Simulation summary

| compound | symmetry | case | functional | remark | result | experiment |
|---|---|---|---|---|---|---|
| DyRhBi | Pnma | - | a learned potential, quasi-harmonic to first order, at constant pressure, on a structure that the potential relaxed and DFT didn't | - | heat capacity at constant pressure at 300 K by a learned potential 74.7 J/(mol K) | - |
| AuCu3-type ScGa3 | - | - | PBEsol | - | lowest optical phonon at the zone centre (negative if imaginary) 134.4 cm⁻¹; mean linear thermal expansion coefficient at 300 K 17.88 10⁻⁶/K; mean Grüneisen parameter at 300 K 1.862; heat capacity at constant pressure at 300 K 98.80 J/(mol K); entropy at 298.15 K 140.40 J/(mol K) | - |
| K4H3F | Pm-3m | - | PBEsol | doubtful | mean linear thermal expansion coefficient at 300 K 37.99 10⁻⁶/K; mean Grüneisen parameter at 300 K 1.375; heat capacity at constant pressure at 300 K 164.16 J/(mol K); entropy at 298.15 K 218.64 J/(mol K) | - |
| NaSr3SbO6 | R-3c | element: Sb | a learned potential, harmonic, on a structure that the potential relaxed and DFT didn't | - | ratio of the lowest phonon gap's upper edge to its lower (1 if there is no gap) by a learned potential 1.04; zero-point energy by a learned potential 56.4 meV per atom; vibrational entropy at 298 K by a learned potential 245 J/(mol K); mean frequency of Sb's vibrations by a learned potential 250 cm⁻¹; root-mean-square displacement of Sb along one axis at 298 K by a learned potential 0.056 Å | - |
| SrMg2Sb2 | P-3m1 | - | PBEsol | - | entropy at 298.15 K 188.25 J/(mol K) | - |
| elpasolite Cs2NaInF6 | - | - | PET-OMAD-S (machine-learned potential) | - | lowest optical phonon at the zone centre (negative if imaginary) 68.82 cm⁻¹; mean linear thermal expansion coefficient at 300 K 31.05 10⁻⁶/K; mean Grüneisen parameter at 300 K 1.598; heat capacity at constant pressure at 300 K 238.4 J/(mol K); entropy at 298.15 K 342.6 J/(mol K) | - |
| BeTe | F-43m | at 6 GPa | LDA | - | mean linear thermal expansion coefficient at 300 K 4.579 10⁻⁶/K; mean Grüneisen parameter at 300 K 0.738; heat capacity at constant pressure at 300 K 39.14 J/(mol K); entropy at 298.15 K 49.28 J/(mol K) | BeTe (zinc blende, F-43m) at ambient pressure: linear thermal expansion coefficient = 7.66 10⁻⁶/K (300 K) |
| CdZnTe2 | P3m1 | - | PBEsol | - | lowest optical phonon at the zone centre (negative if imaginary) 30.87 cm⁻¹; mean linear thermal expansion coefficient at 300 K 6.471 10⁻⁶/K; thermal expansion coefficient across the c axis at 300 K 6.819 10⁻⁶/K; thermal expansion coefficient along the c axis at 300 K 5.774 10⁻⁶/K; mean Grüneisen parameter at 300 K 0.665; heat capacity at constant pressure at 300 K 97.28 J/(mol K) | - |
| monoclinic HfO2 | - | - | PET-OMAD-S (machine-learned potential) | - | lowest optical phonon at the zone centre (negative if imaginary) 115.2 cm⁻¹; mean linear thermal expansion coefficient at 300 K 3.785 10⁻⁶/K; mean Grüneisen parameter at 300 K 0.701; heat capacity at constant pressure at 300 K 57.21 J/(mol K); entropy at 298.15 K 56.34 J/(mol K) | linear thermal expansion coefficient = 6.5 10⁻⁶/K (monoclinic, 273 to 673 K), heat capacity = 60.3 J/(mol K) (298.15 K, evaluated compilation), standard entropy = 14.18 cal/(mol K) (monoclinic, 298 K) |
| SrOs4As12 | Im-3 | - | a learned potential, quasi-harmonic to first order, at constant pressure, on a structure that the potential relaxed and DFT didn't | - | heat capacity at constant pressure at 300 K by a learned potential 401 J/(mol K) | - |
| Rh | Fm-3m | - | PBEsol | - | mean linear thermal expansion coefficient at 300 K 7.653 10⁻⁶/K; mean Grüneisen parameter at 300 K 2.286; heat capacity at constant pressure at 300 K 24.70 J/(mol K); entropy at 298.15 K 30.84 J/(mol K) | linear thermal expansion coefficient = 8.5 10⁻⁶/K (electrodeposit), Grüneisen parameter = 2.23, heat capacity = 25.4 J/(mol K) (fcc, 273 K), standard entropy = 31.6 J/(mol K) (fcc, 298 K) |
| GaAlPSb | P3m1 | - | PET-OMAD-S (machine-learned potential) | - | entropy at 298.15 K 123.20 J/(mol K) | - |